Researchers measured PbTe (fcc, Fm-3m, Z = 4, 298 K) and found that its unit cell volume is 268.8 Å³.
Researchers measured C4H3Br2HgN2 (Cmcm, 96 atoms per cell, 296 K, diffraction) and found that its unit cell volume is 1508 Å³.
When C6H6O3N2 (P-1, 34 atoms per cell, 150 K, diffraction) is measured, the unit cell volume is 335.5 Å³.
Researchers measured EuAgMg (Pnma, 12 atoms per cell, X-ray diffraction) and found that its unit cell volume is 323.5 Å³.
Researchers measured Pb3P2S8 (cubic, P213, Z = 4) and found that its unit cell volume is 1304 Å³.
Researchers measured NaV3Fe3O12 (P1, Z = 2, diffraction) and found that its unit cell volume is 480.4 Å³.
Researchers measured Cd3Mg (DO19, P63/mmc, Z = 2) and found that its unit cell volume is 169.8 Å³.
Researchers measured TlPdF3 (perovskite, Pm-3m, 5 atoms per cell) and found that its unit cell volume is 79.51 Å³.
When CeNi9In2 (YNi9In2 type, P4/mbm, Z = 2) is measured, the unit cell volume is 330.2 Å³.
Researchers measured NpS (Fm-3m, 8 atoms per cell, 300 K) and found that its unit cell volume is 168.8 Å³.
When Sr2CuF6 (Cmce, Z = 4, diffraction) is measured, the unit cell volume is 535.8 Å³.
When ZrIrSn (P-62c, Z = 6, single crystal, single-crystal X-ray diffraction) is measured, the unit cell volume is 339.9 Å³.
When KNiF3 (cubic perovskite, Pm-3m, Z = 1, X-ray diffraction) is measured, the unit cell volume is 64.58 Å³.
Researchers measured Co2SiO4 (Pnma, 28 atoms per cell, diffraction) and found that its unit cell volume is 295.7 Å³.
When MoNiP (Fe2P type, P-62m, 9 atoms per cell, 298 K, powder X-ray diffraction) is measured, the unit cell volume is 109 Å³.
When Ce3S4 (Th3P4 type, I-43d, Z = 4) is measured, the unit cell volume is 637.7 Å³.
Researchers measured Nb (bcc, Im-3m, 2 atoms per cell, 298 K) and found that its unit cell volume is 36.15 Å³.
Researchers measured Mg3Bi2 (α (low-temperature), La2O3 type, P-3m1, 5 atoms per cell) and found that its unit cell volume is 140.4 Å³.
Researchers measured Ba2MnTeO6 (Fm-3m, Z = 4, diffraction) and found that its unit cell volume is 556.5 Å³.
When ThNi2Si2 (ThCr2Si2 type, I4/mmm, Z = 2, X-ray diffraction) is measured, the unit cell volume is 158.7 Å³.
When PbFe12O19 (magnetoplumbite (M-type), P63/mmc, Z = 2, 298 K) is measured, the unit cell volume is 688.6 Å³.
Researchers measured Cs3BaBiP4O14 (P212121, 92 atoms per cell, 273 K, diffraction) and found that its unit cell volume is 1652 Å³.
When Cd (hexagonal close-packed, P63/mmc, 2 atoms per cell) is measured, the unit cell volume is 43.16 Å³.
When Cs2KU2Si4O14 (Cmmm, 46 atoms per cell, 296 K, diffraction) is measured, the unit cell volume is 755.5 Å³.
Researchers measured SiPt2 (I4/mmm, 6 atoms per cell, diffraction) and found that its unit cell volume is 92.94 Å³.
When TaFeSi (Pnma, 12 atoms per cell, powder diffraction) is measured, the unit cell volume is 162 Å³.
When CaB6 (D2_1, Pm-3m, Z = 1) is measured, the unit cell volume is 71.65 Å³.
When CrSi2 (P6222, 9 atoms per cell, polycrystal, 94% dense, powder XRD) is measured, the unit cell volume is 108.1 Å³.
Researchers measured Mg3Hg (Na3As type, P63/mmc, Z = 2) and found that its unit cell volume is 177.6 Å³.
Researchers measured Cu13Ge3WS16 (P-43n, 66 atoms per cell, 293 K, diffraction) and found that its unit cell volume is 1194 Å³.
When DyBe13 (NaZn13 type, Fm-3c, Z = 8) is measured, the unit cell volume is 1074 Å³.
When Sr2ScNiPO3 (P4/nmm, 16 atoms per cell, polycrystal, powder XRD) is measured, the unit cell volume is 249.1 Å³.